Calculated properties

We ran r²SCAN on Cs2Ac2SeS3 (space group Pm) (+0.8% uniaxial strain along [100]) and found that its largest Ac–ligand distance in the first coordination shell is 3.146 Å and its average lateral strain is -0.218 %.
When Ba2AgAu6Sn (space group C2/m) is calculated with r²SCAN, the mean Bader basin volume V_Bader of Ba is 28.0 Å³, the mean Bader basin volume V_Bader of Ag is 21.6 Å³, the mean Bader basin volume V_Bader of Au is 26.6 Å³ and the mean Bader basin volume V_Bader of Sn is 24.1 Å³.
When CaAuIn4 (space group Cmcm) is calculated with r²SCAN, the N(E_F) including spin-orbit coupling is 0.26 per eV per atom.
We ran r²SCAN on Y3NiZn (space group Fmmm) and found that its 4d orbital population per Y atom (occupied states) is 2.3, its occupied Y 4d band center relative to the Fermi level is -1.60 eV, its 3d orbital population per Ni atom (occupied states) is 8.9, its occupied Ni 3d band center relative to the Fermi level is -2.06 eV, its 3d orbital population per Zn atom (occupied states) is 9.9 and its occupied Zn 3d band center relative to the Fermi level is -7.13 eV.
We ran r2SCAN+U on Na2PbCuF6 (space group P2_1/c) and found that its mean Bader charge on sodium atoms is 0.90 e, its mean Bader charge on lead atoms is 1.59 e, its mean Bader charge on copper atoms is 1.42 e and its mean Bader charge on fluorine atoms is -0.80 e.
When KRb3Li4Te4 (space group I4mm) (-1% biaxial strain in the (001) plane) is calculated with r²SCAN (remark: doubtful), the harmonic mean of the directional hole effective masses is 0.832 m0.
When Mg2SnGe2O8 (space group C2/m) is calculated with SevenNet-l3i5 (machine-learned potential), the ΔE_f is -1.95 eV per atom.
When the F_O defect in Zn2GaO2N (space group Cmc2_1) is calculated with HSE, the ε(0/1+) − E_v is 2.61 eV and the E_c − ε(0/1+) is 0.03 eV.
When BaMgCoGa2 (space group P4/mmm) is calculated with r²SCAN, the C11 is 164 GPa, the C12 is 11.2 GPa, the C13 is 9.8 GPa, the C33 is 143 GPa, the C44 is 26.9 GPa and the C66 is 31.4 GPa.
When LaFeIrAsP (space group C222) is calculated with PET-OMat-S (machine-learned potential), the ΔE_f is -0.81 eV per atom.
We ran r²SCAN on Hf4C3S (space group R-3m) and found that its mean Bader charge on hafnium atoms is 1.97 e, its mean Bader charge on carbon atoms is -2.16 e and its mean Bader charge on sulfur atoms is -1.38 e.
When La3NiRh8 (space group R-3m) is calculated with r²SCAN, the mean Bader basin volume V_Bader of La is 19.7 Å³, the mean Bader basin volume V_Bader of Ni is 14.2 Å³ and the mean Bader basin volume V_Bader of Rh is 17.5 Å³.
We ran r2SCAN+rVV10 on Li2PdI6 (space group P-31m) and found that its mean Bader charge on lithium atoms is 0.90 e, its mean Bader charge on palladium atoms is 0.32 e and its mean Bader charge on iodine atoms is -0.35 e.
We ran r²SCAN on Ba4Pd3ThO12 (space group R-3m) and found that its in-plane (ab) electron effective mass is 7.7 m0 and its electron effective mass along c is 11 m0.
We ran HSE on Co2RhAl (space group P4/mmm) and found that its density of states within about 0.2 eV of the Fermi energy is 0.364 states/eV per atom, its spin polarisation in the vicinity of the Fermi level is -44.25 % and its largest local spin magnetic moment μ_spin is 2.061 Bohr magnetons.
When NdGaSb2 (space group I-42d) is calculated with r2SCAN+rVV10, the shear modulus is 38 GPa and the E is 97 GPa.
We ran r2SCAN+rVV10 on KLiPaSe3 (space group P2_1/m) and found that its shortest Li–Se distance is 2.54 Å, its shortest Pa–Se distance is 2.77 Å and its shortest K–Se distance is 3.39 Å.
We ran r²SCAN on Rh6Ga2B (space group Fm-3m) and found that its mean Bader basin volume V_Bader of Rh is 15.2 Å³, its mean Bader basin volume V_Bader of Ga is 11.7 Å³ and its mean Bader basin volume V_Bader of B is 5.1 Å³.
We ran r2SCAN+D3(BJ) on ZrTiSe2Te2 (space group P3m1) (at 3 GPa) and found that its calculated energy gap is 0.00 eV.
We ran r²SCAN on the Te 3d level in CdZnTe2 (space group P-4m2) (reference: NiTe2, in space group 164) and found that its binding energy E_B (E_VBM = 0) is 572.21 eV, its core-level binding energy shift is -0.41 eV, its core-level shift excluding final-state screening is -1.37 eV and its screening contribution to the core-level shift is 0.95 eV.
We ran HISS on the V_Cd× defect (site 1 of 4) in Cd4Zn3S4Se3 (space group R3m) (42-atom cell) (remark: doubtful: the moment doesn't fit the electron count, so bands are partly filled on this k-mesh) and found that its calculated largest energy gap near the Fermi level is 1.482 eV, its calculated HOMO-LUMO gap is 0.000 eV, its net spin magnetisation per cell is 1 Bohr magnetons and its largest local spin magnetic moment μ_spin is 0.579 Bohr magnetons.
We ran DD-r2SCANH with spin-orbit coupling on ε-Ag2V4O11 and found that its calculated energy gap is 1.91 eV. As measured, Ag2V4O11 (C2/m) has a band gap of 2.0 eV (nanostructure, diffuse reflectance).
When TaSiSb (space group P4/nmm) is calculated with r²SCAN, the C11 is 262 GPa, the C12 is 87.5 GPa, the C13 is 87.5 GPa, the C33 is 275 GPa, the C44 is 106 GPa and the C66 is 132 GPa.
We ran r2SCAN, with independent particles on LaScSi (space group I4/mmm) and found that its film k at 365 nm is 2.18 and its film RI at 365 nm is 2.32.